wurtzite ZnO, (Ga_Zn + Si_Zn) complex / HSE06 / net spin moment (charge +3) 0 μB
BiRhTe in P213 / r2SCAN + spin-orbit coupling / valence spin splitting 120 meV / conduction spin splitting 18 meV
ZnNiPdF6 in No. 163, (10-10) facet, outermost layer ZnF2 (out of ZnNiF4), subsurface NiF2 (out of ZnNiF4) and Pd2F4 / r2SCAN+U / outer atoms move out from slab middle (F) -0.04 Å / outer atoms move out from slab middle (Zn) -0.34 Å
In2O3-HfO2 glass (33.3 mol% HfO2, balance In2O3) / r2SCAN+rVV10 (remark: a learned potential made the glass) / harmonic heat capacity (100 K) 0.153 J/(g K) / harmonic heat capacity (150 K) 0.220 J/(g K) / harmonic heat capacity (200 K) 0.271 J/(g K) / harmonic heat capacity (250 K) 0.309 J/(g K) / harmonic heat capacity (300 K) 0.335 J/(g K) / harmonic heat capacity (400 K) 0.367 J/(g K)
Mn5B2As in I4/mcm / r2SCAN / magnetisation 1.52 T / spin polarisation at Fermi level 30 %
Ho3AsSeS in P63mc / r2SCAN+rVV10 / shear modulus 55 GPa / Young's modulus 139 GPa
K2LiF3 in No. 15 / r2SCAN (remark: doubtful: the cell and its end members may not have kept one structure) / energy of mixing from KF and LiF in the Fm-3m structure 119.1 meV/atom
Te2As2S in No. 166, at 2 GPa / r2SCAN+D3(BJ) / lowest optical phonon at the zone centre (negative if imaginary) 52.02 cm⁻¹
amorphous Si67B19Al14 oxide / r2SCAN+rVV10 (remark: a learned potential made the glass; the cells have voids) / harmonic heat capacity (500 K) 1.01 J/(g K) / harmonic heat capacity (600 K) 1.08 J/(g K)
Ag2CdZn3Ga2S8 in P1, at 300 K / r2SCAN / frequency below which heat is carried in 100 nm grains (50%) 38 cm-1 / frequency below which heat is carried in 100 nm grains (90%) 122 cm-1
claudetite II (As2O3) / r2SCAN+rVV10 / bulk modulus 21 GPa; vs experiment: bulk modulus 21 GPa (synchrotron powder diffraction in helium to 30 GPa)
monoclinic HfO2 in No. 14, (V_Hf + Li_i) complex / HSE06 (remark: the atom fills the vacancy; v_Hf(-4) may not be converged) / binding energy (positive if they attract) (Fermi level at mid-gap) 3.91 eV